Simulation summary

* SnGe6Pb (R3m): GFN1-xTB (tight binding) (remark: without LO-TO splitting) highest zone-center phonon 213 cm-1
* Mo6Co7 (R-3m): r2SCAN (remark: without LO-TO splitting) highest zone-center phonon 341 cm-1
* Mn₂CoPt (P4/mmm): PBEsol (remark: without LO-TO splitting) highest zone-center phonon 283 cm-1
* Ti₂WB₂ (P4/mbm): r2SCAN (remark: without LO-TO splitting) highest zone-center phonon 665 cm-1
* Bi₂In₄S₉ (P-3c1): r2SCAN (remark: without LO-TO splitting) highest zone-center phonon 319 cm-1
* Hg₅S₂SeTe₂ (R3m): Stillinger-Weber (force field) (remark: without LO-TO splitting) highest zone-center phonon 331 cm-1
* InGaAlP₃ (P3m1): r2SCAN (remark: without LO-TO splitting) highest zone-center phonon 438 cm-1
* Tl₂PuCl₆ (P-3m1): PBEsol (remark: without LO-TO splitting) highest zone-center phonon 297 cm-1
* K₂SrSnTe₄ (I-42m), +1.5% uniaxial strain along [100]: PBEsol (remark: without LO-TO splitting) highest zone-center phonon 174 cm-1
* SnGe7Te8 (R3m): r2SCAN+rVV10 (remark: without LO-TO splitting) highest zone-center phonon 181 cm-1
* Hg₃Cd₃SeTe₅ (P3m1): PBEsol (remark: without LO-TO splitting) highest zone-center phonon 178 cm-1
* Fe₄Pt₃Mn (C2/m): PET-OMat-S (machine-learned potential) (remark: without LO-TO splitting) highest zone-center phonon 256 cm-1
* Pb₄GaTaO₈ (Cmmm): MACE-MPA-0 (machine-learned potential) (remark: without LO-TO splitting) highest zone-center phonon 757 cm-1
* Sc₂CF₂ MXene, on the lattice of In2CF2: r2SCAN (remark: without LO-TO splitting) highest zone-center phonon 540 cm-1
* Tl₄Bi (P-3m1): HISS (remark: without LO-TO splitting) highest zone-center phonon 78 cm-1
* Pb₄(CO₃)Cl₆·H₂O (P2₁/m): r2SCAN+rVV10 (remark: without LO-TO splitting) highest zone-center phonon 3586 cm-1
* β-K₂CrO₄: SCAN (remark: without LO-TO splitting) highest zone-center phonon 982 cm-1
* CaGa₂O₄ (Fd-3m): PET-OMAD-S (machine-learned potential) (remark: without LO-TO splitting) highest zone-center phonon 678 cm-1
* LaYCu₂O₄ (P-3m1): r2SCAN (remark: without LO-TO splitting) highest zone-center phonon 720 cm-1
* MgS (F-43m): r2SCAN (remark: without LO-TO splitting) highest zone-center phonon 336 cm-1 [experiment: MgS (Fm-3m): highest zone-centre phonon 240 cm⁻¹ (infrared spectroscopy)]
* SrOBr (C2/m), at 6 GPa: PET-MAD-S 1.6+D3(BJ) (machine-learned potential) (remark: without LO-TO splitting) highest zone-center phonon 871 cm-1
* Sc₄Bi₂AsTe (Cmmm): PET-OMat-S (machine-learned potential) (remark: without LO-TO splitting) highest zone-center phonon 239 cm-1
* Rh₂PdZn₃ (P4/mmm), at 8 GPa: PET-OMAD-S (machine-learned potential) (remark: without LO-TO splitting) highest zone-center phonon 247 cm-1
* Co₂Ni₃ (R-3m): MEAM (force field) (remark: without LO-TO splitting) highest zone-center phonon 295 cm-1
* V₃Cu (Cmmm), at 5 GPa: PBEsol (remark: without LO-TO splitting) highest zone-center phonon 299 cm-1
* Sr₃Bi₂Se₄Te₂ (R-3m): r2SCAN+D3(BJ) (remark: without LO-TO splitting) highest zone-center phonon 196 cm-1
* KClF₂ (C2/m): PBEsol (remark: without LO-TO splitting) highest zone-center phonon 462 cm-1
* VGe₂W₃ (P4/mmm): MACE-MPA-0 (machine-learned potential) (remark: without LO-TO splitting) highest zone-center phonon 169 cm-1
* AuPbBi (F-43m), on the lattice of AuSnBi: r2SCAN (remark: without LO-TO splitting) highest zone-center phonon 92 cm-1
* CuZr₂ (C2/m), at 2.5 GPa: PBEsol (remark: without LO-TO splitting) highest zone-center phonon 250 cm-1
* open-framework Si (Si24), +1.6% uniaxial strain along [010], other dimensions held: PBEsol (remark: without LO-TO splitting) highest zone-center phonon 512 cm-1 [experiment: unstrained Si (Fd-3m): highest zone-centre phonon 520 cm⁻¹ (Raman scattering)]
* chalcopyrite ZnGeSb2 (I-42d), +3% biaxial strain in the (001) plane: r2SCAN (remark: without LO-TO splitting) highest zone-center phonon 218 cm-1